## hexagonal TlAcSe₂ (P6₃/mmc, #194)
r2SCANh results
atomic volume: 34.7 Å3/atom

## cubic KCoO₃ (Pm-3m, #221)
DFT (r2SCAN) results
net magnetization: 0.82 Bohr magnetons per atom

## NaCl-type MoH
isotropic Eliashberg theory in PBEsol results
isotropic Eliashberg Tc: 9.7 K

## W2AlN (P63/mmc)
DFT (r2SCAN) results
electronic density of states near the Fermi level (within about 0.2 eV): 0.423 states/eV per atom

## tetragonal ZrNbSi (I4/mmm, #139)
PET-OMAD results
isochoric thermal pressure coefficient γV (ML potential, 300 K): 3.17 MPa/K

## cubic lutetium(III) oxide
DFT (r2SCAN) results
atomic volume: 13.9 Å3/atom
experiment: volume 14.04 Å³/atom (diffraction)

## TlI-type silver(I) chloride
HSEsol results
net magnetization: 0.00 Bohr magnetons per atom

## In2GaSbSe3 (P3m1)
r2SCAN+rVV10 results
calculated density: 5.39 g/cm³
decomposition energy ΔEd (compound minus competing phases): 37 meV atom⁻¹
cohesive energy Ec: 3.28 eV atom⁻¹

## orthorhombic SiSeS (I2₁2₁2₁, #24)
r2SCAN, of the electrons alone results
index of refraction (n): 2.302
double refraction: 0.027

## monoclinic TiCl₃ (titanium(III) chloride) (C2/c, #15)
r2SCAN+U+rVV10 results
degree of spin polarisation of a current flowing in the best direction: 0.0 %
maximum altermagnetic splitting ΔE_max: 0.00 eV
average altermagnetic spin splitting: 0.000 eV

## hexagonal YCu₂ (P6/mmm, #191)
DFT (PBE) results
formation energy per atom: -0.26 eV atom⁻¹

## cubic NbO (niobium(II) oxide) (Pm-3m, #221), at a pressure of 6 GPa
DFT (PBEsol) results
bulk elastic modulus: 291 GPa

## TiCo4Be2Si (I4/mmm)
DFT (r2SCAN) results
calculated density: 6.81 g/cm³
cohesive energy Ec: 4.84 eV atom⁻¹
Fermi-level density of states: 0.216 per eV per atom

## InGaN2 (P3m1)
DFT (PBEsol) results
lattice parameter a: 3.351 Å
c: 5.493 Å
calculated density: 6.608 g/cm³
mean nearest-neighbor separation: 1.993 Å
shortest bond length from N to its first coordination sphere: 1.925 Å
d_max from N to its first coordination shell: 2.166 Å

## tetragonal YCo₂Si₅ (P4mm, #99)
DFT (r2SCAN) results
atomic volume: 14.3 Å3/atom

## trigonal BaCo₂(PO₄)₂ (P-3, #147)
r2SCAN+U results
calculated energy gap: 4.01 eV